compound & space group & case & method & remark & result & lab value \\
\hline
Sn$_4$Ga$_2$Mn$_6$Zr & No. 191 & - & r²SCAN & - & heat of formation -0.19 eV/atom & - \\
MnCaSb$_3$ & No. 57 & - & r²SCAN & - & Fermi-level density of states 0.23 per eV per atom & - \\
Al$_3$Te$_4$ & No. 166 & - & r2SCAN+rVV10 & - & Al 3p projected DOS at the Fermi level (states/eV per Al atom) 0.13; Te 5s projected DOS at the Fermi level (states/eV per Te atom) 0.010; Te 5p projected DOS at the Fermi level (states/eV per Te atom) 0.095 & - \\
C$_{10}$H$_9$Br$_4$N$_3$Pt & No. 11 & - & HSE06 & - & calculated bandgap 1.93 eV & - \\
Cu$_2$AgHS$_2$O$_{10}$ & No. 12 & - & r2SCAN shifted to the HSE06 gap & - & calculated absorption edge offset above E$_g$ 0.22 eV; photon energy at which the direct absorption coefficient reaches 10 μm⁻¹ 1.73 eV; optical absorption coefficient for vertical transitions at a wavelength of 589 nm 34 per μm; theoretical maximum power conversion efficiency of a 0.5 μm thick solar cell from direct absorption 24.9 % & - \\
CsSnTe2S & P1 & - & PBEsol & doubtful & static dielectric constant ε$_0$ 17.5 & - \\
MgSi$_2$P$_2$Cl$_2$ & No. 166 & - & HSE06 & - & calculated smallest valence-to-conduction band separation at the same k-point 2.70 eV & - \\
Zn$_4$MoHf$_5$ & No. 123 & - & r²SCAN & - & Fermi-level density of states 0.43 per eV per atom & - \\
C$_{28}$H$_{22}$O$_2$S$_4$ & No. 14 & at 2 GPa & r2SCAN+D3(BJ)-ATM & - & cell volume per atom 9.5 Å3/atom & C28H22O2S4 (P21/c) at ambient pressure: volume = 10.96 Å³/atom (173 K, diffraction) \\
Bi$_4$Au$_4$Ca & No. 87 & - & r2SCAN+rVV10 & - & nearest-neighbour spacing d(Au–Au) 2.82 Å; Au–Bi nearest-neighbor distance 2.84 Å; Ca–Au nearest-neighbor distance 3.15 Å & - \\
CrV$_4$ & No. 166 & - & r²SCAN & - & EFG tensor eigenvalue V$_{zz}$ for Cr -0.01 ×10²¹ V/m² & - \\
LaMg2InGa & I4mm & - & r²SCAN & - & CIELAB lightness L* 80; a* -1; yellowness (b*) 1; CIELAB chroma 1 & - \\
PdAgCo$_2$ & No. 11 & - & HSE06 & - & magnetic moment per atom 1.11 μB per atom & - \\
Mg$_2$HgS$_3$ & No. 156 & - & r2SCAN+rVV10 & - & directional harmonic mean hole mass ⟨1/m$_h$*⟩⁻¹ 0.449 m₀ & - \\
Ga$_2$FeHf & No. 62 & - & r²SCAN & - & density of states at the Fermi energy including spin-orbit interaction 0.45 per eV per atom & - \\
Au$_3$BiO$_6$ & No. 160 & (10$\bar{1}$4) slab & r²SCAN & may be polar & γ$_{surf}$ 0.48 J m-2 & - \\
ZnAu$_2$Ba$_6$ & No. 69 & - & r2SCAN+rVV10 & - & mean net atomic charge of Ba from Bader analysis 0.79 e; mean net atomic charge of Au from Bader analysis -1.68 e; mean net atomic charge of Zn from Bader analysis -1.35 e & - \\
Mn$_2$Ca$_3$Si$_4$O$_{14}$ & No. 15 & - & r2SCAN+U & - & mean-field ordering temperature 119 K; Curie-Weiss temperature θ$_{CW}$ 118 K & - \\
SnNb$_3$C$_2$ & No. 194 & - & r²SCAN & - & elastic constant C$_{11}$ 330 GPa; elastic constant C$_{12}$ 106 GPa; elastic constant C$_{13}$ 147 GPa; elastic constant C$_{33}$ 329 GPa; elastic constant C$_{44}$ 96.2 GPa & - \\
Ag$_2$O & No. 72 & - & r2SCAN+SOC & - & spin splitting of the valence band 0.00 meV; linear-in-k valence-band spin-splitting parameter 0.00 eV Å; conduction-band spin splitting Δ$_c$ 0.00 meV; k-linear conduction-band spin-splitting coefficient 0.00 eV Å & - \\
ZnHf$_2$C & No. 194 & (10$\bar{1}$0) slab, 11.2 Å film & PET-MAD-S 1.6 (machine-learned potential) & - & γ$_{surf}$ 2.42 J m-2 & - \\
AlCo$_4$Y & No. 187 & - & r²SCAN & - & B$_0$ 135 GPa & - \\
ZnSnAsP & I212121 & +3.6% uniaxial strain along [100] & GW (G0W0@r2SCAN) & - & calculated bandgap 0.98 eV & - \\
NiP$_4$O$_{11}$ & No. 14 & - & r2SCAN+U & - & electron effective mass along [101] 3.0 m₀ & - \\